Simulation summary

Crystal & Space group & Case & Theory & Remark & Result & experimental value \\
\hline
orthorhombic CaPd$_6$In$_6$ & Immm & - & r²SCAN & - & electrons per atom (filled shells, Pd 4d) 9.3; band centre from the Fermi level (filled shells, Pd 4d) -3.09 eV; electrons per atom (filled shells, In 5s) 1.2; band centre from the Fermi level (filled shells, In 5s) -5.62 eV; electrons per atom (filled shells, In 5p) 2.1; band centre from the Fermi level (filled shells, In 5p) -3.22 eV & - \\
orthorhombic MgNiGeO$_4$ & Imma & - & r²SCAN+U & - & hole mass (along a) 0.86 m_e; hole mass (along b) 4.0 m_e & - \\
Mn2RhPt & P4/mmm & - & r²SCAN & - & mean Bader basin volume (Mn) 10.4 Å³; mean Bader basin volume (Rh) 16.7 Å³; mean Bader basin volume (Pt) 19.3 Å³ & - \\
Na2NiAlO4 & P2/m & - & r²SCAN+U & - & volume 10 Å³ per atom & - \\
trigonal CuScS$_2$ & P3m1 & $\mathrm{Cu_{i}}$ & r²SCAN with HSE06 band edges & - & transition level above valence band (+1/0) 1.86 eV; transition level below conduction band (+1/0) 0.03 eV & - \\
MoMn & Fd-3m & double counting: fixed, bands: r2scan, kelvin: 600 & r²SCAN+DMFT at 600 K with a fixed double counting & - & magnetic ions' share of the states at the poorer edge of the gap by DMFT, taken as 0 if there is no gap or a wide band sets it 0.00 % & - \\
hexagonal Nd$_3$MnBi$_5$ & P6$_3$/mcm & - & r²SCAN+rVV10 & 4f moments left out & log moment slope with log volume 0.44; hydrostatic bulk modulus 59.3 GPa & - \\
monoclinic Li$_5$NbO$_5$ & C2/c & - & r²SCAN & - & energy above hull 32 meV/atom; cohesive energy 5.02 eV/atom; density 3.05 g/cm³ & - \\
monoclinic K$_2$CrSnF$_6$ & C2/m & - & r²SCAN+U & - & energy above hull 173 meV/atom; density 3.61 g/cm³; formation energy with spin-orbit coupling -2.696 eV/atom & - \\
tetragonal Cu$_2$CdSiSe$_4$ & I$\bar{4}$2m & - & r²SCAN + SOC & The undoped crystal's own electrons and holes change the coefficient by 10 μV/K or more up to 10¹⁹ per cm³ at 900 K, and the second set's often at heavier doping and lower temperature too. Those values hang on the gap, and on giving electrons and holes the same relaxation time. r2SCAN usually makes a gap too narrow. HSE06 gives these bands a gap of 1.45 eV & undoped Seebeck coefficient (a, 600 K) -428 μV/K; undoped Seebeck coefficient (a, 900 K) -275 μV/K; undoped Seebeck coefficient (c, 600 K) -443 μV/K; undoped Seebeck coefficient (c, 900 K) -291 μV/K & - \\
tetragonal NaCu$_2$AmF$_8$ & I422 & - & r²SCAN+U & - & energy above hull 0.0 meV/atom; density 5.89 g/cm³; formation energy with spin-orbit coupling -2.808 eV/atom & - \\
C9H11BrN2O4 & P21 & - & r²SCAN+rVV10 & - & electron density of states mass 7.4 m_e; effective density of conduction states at 300 K 5e+20 per cm³; distance to the next conduction band 0.00 eV; hole mass 18 m_e; hole density of states mass 12 m_e; effective density of valence states at 300 K 1.1e+21 per cm³ & - \\
hexagonal LuGaO$_3$ & P6$_3$cm & - & r²SCAN & - & volume 12 Å³ per atom & - \\
amorphous Zr2Al2O7 & - & Si on O's site, mean over sites & HSE & this method missed its lab check; a learned potential made the glass; only 3 of 6 sites gave a value & vertical level above valence band (charge 0 to -1) 5.35 eV; vertical level below conduction band (charge 0 to -1) 0.04 eV; vertical level above valence band (charge -1 to -2) 5.10 eV; vertical level below conduction band (charge -1 to -2) 0.25 eV & - \\
tetragonal Lu$_2$OsPd & P4/mmm & - & r²SCAN & - & resistivity times mean free path along worst axis 31.2 ×10⁻¹⁶ Ω m² & - \\
Zr2IrAl3 & R-3m & - & r²SCAN & - & width of hyperbolic range 0.00 eV; mean interband ε2 from 800 to 2500 nm 40 & - \\
(100)-oriented orthorhombic InGa$_2$N$_3$ surface & Cmc2$_1$ & terminated by N over Ga, from the bulk band edges & HSE & - & surface ionization energy 6.7 eV & - \\
NbAuZn & Cmcm & - & GGA-PBEsol & - & lowest optical phonon at the zone centre (negative if imaginary) 26.84 cm⁻¹ & - \\
monoclinic Yb(CH$_3$ON)$_2$(HCO$_2$)$_3$ & C2 & - & r²SCAN & - & magnetisation 0.048 T & - \\
cubic Y$_4$PtGa$_{12}$ & Im$\bar{3}$m & - & r²SCAN & - & rms displacement along one axis at 298 K (Y) 0.083 Å; rms displacement along one axis at 298 K (Pt) 0.085 Å; rms displacement along one axis at 298 K (Ga) 0.089 Å & - \\
tetragonal silver hexafluorotitanate & P4$_2$/mnm & - & r²SCAN & - & electron mass (in the ab plane) 9.9 m_e; electron mass (along c) 4.1 m_e & - \\
rutile SnO2 & P42/mnm & Nb on Sn's site next to a vacancy of Sn & PBE0 & Nb_Sn–v_Sn can rearrange into a lower defect & transition level above valence band (-2/-3) 2.59 eV & - \\
rhombohedral NaEuS$_2$ & R$\bar{3}$m & - & GGA-PBEsol & - & lattice constant a 4.036 Å; lattice constant c 19.55 Å; density 4.319 g/cm³; mean distance to the nearest neighbour 2.809 Å; mean distance from Eu to its 6 nearest neighbours 2.773 Å & a = 4.042, c = 19.92 Å (powder, diffraction) \\
rhombohedral Ca$_2$Pt$_3$Cu & R$\bar{3}$m & - & r²SCAN & - & states at Fermi level with spin-orbit coupling 0.53 per eV per atom; cohesive energy with spin-orbit coupling 4.78 eV/atom & - \\